Computed values

[r2SCAN+rVV10] Cs3Pb2I5Cl2 (space group I4/mmm): mean atomic volume = 48.4 A^3/atom
[PBEsol] CrPt5 (space group P4/mmm): mean atomic volume = 14.4 A^3/atom
[r2SCAN+rVV10] Na2SiB3 (space group R-3m): mean atomic volume = 14.6 A^3/atom
[HISS] rock-salt titanium nitride, -2.4% equibiaxial strain in (111): mean atomic volume = 8.9 A^3/atom [expt.: unstrained TiN (Fm-3m): volume 9.51 Å³/atom (diffraction)]
[r2SCAN+rVV10] HfNbTe4 (space group P2/m): mean atomic volume = 28.7 A^3/atom
[r²SCAN] Ni8Pd2Cu (space group P-1): mean atomic volume = 11.5 A^3/atom
[r²SCAN] Mg3Pd4Pt3P2 (space group Cmmm): mean atomic volume = 16.9 A^3/atom
[PET-MAD-S 1.6 (machine-learned potential)] Pb2Zr3O8 (space group C2/m), +0.5% equibiaxial strain in (010): mean atomic volume = 16.3 A^3/atom
[r²SCAN] BaMg2Ag2Ga2 (space group R-3m): mean atomic volume = 23.3 A^3/atom
[HSE06] ordered W0.5Mo0.5O3 (space group P3m1), P3m1 ordered phase, 67% dissimilar pairs: mean atomic volume = 14.0 A^3/atom
[r²SCAN] TiWRe (space group Cmcm): mean atomic volume = 15.4 A^3/atom
[r2SCAN+D3(BJ)] HfSnSe4 (space group P-3m1), +2% biaxial strain in the (0001) plane: mean atomic volume = 26.5 A^3/atom
[r2SCAN+rVV10] K4IBr2Cl (space group Imma): mean atomic volume = 35.9 A^3/atom
[MACE-MPA-0 (machine-learned potential)] Au2MnRhS4 (space group P2), superlattice, 1/1 stacking: mean atomic volume = 18.8 A^3/atom
[r²SCAN] PmPd2Pb (space group Fm-3m): mean atomic volume = 20.9 A^3/atom
[r²SCAN] ordered Ba0.8125Ca0.1875 (space group Amm2): mean atomic volume = 62.1 A^3/atom